First-principles data

BAM (MgAlB14) was studied in r2SCAN, where its volume equals 7.7 Å³ per atom.
Bi2SeS2 (Immm) was studied in r2SCAN+rVV10, where its volume equals 29.5 Å³ per atom.
VGe (Pnma) was studied in r2SCAN, where its volume equals 14.9 Å³ per atom.
Within r2SCAN, Mn5Pd4Pt (Pmmm) is found to have a volume of 14.7 Å³ per atom.
Within r2SCAN, Ti3Pt2C2 (P6_3mc) is found to have a volume of 12.6 Å³ per atom.
Within r2SCAN, Mg2HfTi (R3m) is found to have a volume of 21.1 Å³ per atom.
TaRuNiZn (F-43m) was studied in LDA, where its volume equals 13.4 Å³ per atom.
Within PET-OMat-S (machine-learned potential), Cs2KNaOI2 (Immm) (-1.2% biaxial strain in the (001) plane) is found to have a volume of 38.8 Å³ per atom.
Within r2SCAN, Cu2Zn3 (Fdd2) is found to have a volume of 12.8 Å³ per atom.
LaY3Ag4O4 (I4mm) ((100) plane strained biaxially by -2%) was studied in r2SCAN, where its volume equals 18.5 Å³ per atom.
Zn5In2Te8 (I-4m2) was studied in r2SCAN, where its volume equals 31.2 Å³ per atom.
YbCrF5 (C2/c) was studied in r2SCAN+U, where its volume equals 14.6 Å³ per atom.
Within r2SCAN, GaAl6BN8 (P-4m2) ((001) plane strained biaxially by +2%) is found to have a volume of 10.1 Å³ per atom.
Within r2SCAN+rVV10, Tl3MnAl2Te6 (C2/m) is found to have a volume of 28.8 Å³ per atom.
Within PBEsol, WTaNbAl9 (Fmm2) is found to have a volume of 15.3 Å³ per atom.
Ni2Pd4Ge3 (Amm2) was studied in MACE-MPA-0 (machine-learned potential), where its volume equals 14.5 Å³ per atom.
Within HSE06, AuSO4 (I-4) is found to have a volume of 14.1 Å³ per atom. Experimentally, AuSO4 (Pbca) has a volume of 14.71 Å³/atom (diffraction).
Within LDA, HgIn2Se2Te2 (C2) is found to have a volume of 30.7 Å³ per atom.
Rb2Ba2IrO6 (C2/m) was studied in r2SCAN, where its volume equals 20.6 Å³ per atom.
Ca3BN3 (P6_3/m) was studied in r2SCAN, where its volume equals 14.1 Å³ per atom. Experiment gives Ca3BN3 (P4/mmm) a volume of 14.78 Å³/atom (diffraction).
Si5Ge3Sn2 (R3m) was studied in HSE06, where its volume equals 23.6 Å³ per atom.
Within r2SCAN, Y2Au4Al3 (Cmce) is found to have a volume of 19.2 Å³ per atom.
Within r2SCAN, Sr2Ag3 (Immm) is found to have a volume of 27.5 Å³ per atom.
Within HSE06, BaAg2SnS4 (I-42m) is found to have a volume of 25.3 Å³ per atom. Experiment gives BaAg2SnS4 (I222) a volume of 24.78 Å³/atom (diffraction).
AgNiPS4 (C2/m) was studied in r2SCAN+rVV10, where its volume equals 19.2 Å³ per atom.
Ni2Mn3O8 (C2/m) was studied in r2SCAN+U, where its volume equals 10.0 Å³ per atom.
Within HSE06, Ti6TaAl5 (Cmmm) is found to have a volume of 16.2 Å³ per atom.
Within r2SCAN+D3(BJ), Mg5STe4 (I-4m2) is found to have a volume of 30.6 Å³ per atom.
Er2O2S (P-3m1) was studied in HISS, where its volume equals 16.0 Å³ per atom.
Within r2SCAN+rVV10, (H3O)3Cd3(HCl)3I6ClF2 (Cm) is found to have a volume of 19.5 Å³ per atom.
Sr6Co5O15 (C2) was studied in r2SCAN+U, where its volume equals 12.6 Å³ per atom. When Sr6Co5O15 (R32) is measured, the volume is 12.74 Å³/atom (diffraction).
Within r2SCAN, Mg3Ni20Si6 (Fm-3m) is found to have a volume of 11.8 Å³ per atom.